Computed values

1. calcite-type iron borate (R-3c), r2SCAN+U relaxed structure: r2SCAN with its own U and V spin moment of Fe 4.11 μB; vs expt.: ordered moment = 4.7 μB (for Fe, at 77 K)